Simulation summary

Cs2Co3ScF12 in P-1 / HSE06 / theoretical E_gap 1.42 eV
VCoSi in F-43m, +2.4% biaxial strain in the (001) plane, other dimensions held / DD-RSH-CAM / theoretical E_gap 1.16 eV
AgMgCrF6 in P-31c / HSE06 / theoretical E_gap 4.99 eV
MoNi₂Si₂ in P4/mbm, (100) surface, 10.1 Å film / HSE06 / theoretical E_gap 0.00 eV
BaAg2RuBr8 in P-1 / r2SCAN+rVV10 / theoretical E_gap 0.29 eV
Cu3VO6 in Cmc21 / HSE06 / theoretical E_gap 2.20 eV
Zn₂Ge₃O₈ in P4₃32 / HSE06 / theoretical E_gap 4.60 eV
SnSSe in P6₃mc, +2% biaxial strain in the (0001) plane / r2SCAN / theoretical E_gap 0.98 eV; vs experimental value: SnSSe (alloy, P-3m1): band gap = 1.59 eV (nanostructure, diffuse reflectance)
Na₃Sc₂IrO₆ in C2/m / HSE06 / theoretical E_gap 4.16 eV
ordered Ga₀.₂₅Al₀.₇₅P in Cm / HSE06 / theoretical E_gap 2.38 eV
Ca₂HoUO₆ in R3 / HSE06 (remark: 4f levels left out) / theoretical E_gap 4.06 eV
BiCo₄O₈ in C2/m / HSE06 / theoretical E_gap 1.80 eV
Sr₂BiRuO₆ in P2₁/c / HSE06 / theoretical E_gap 1.34 eV
C₃H₉NOSi in P2₁/c / HSE06 / theoretical E_gap 5.83 eV
BaGaSbF in P4/nmm / HSE06 / theoretical E_gap 0.00 eV
YbCoIn₅ in P4/mmm / PBEsol (remark: 4f levels left out) / theoretical E_gap 0.00 eV; vs experimental value: band gap = 0 eV (a metal, no gap)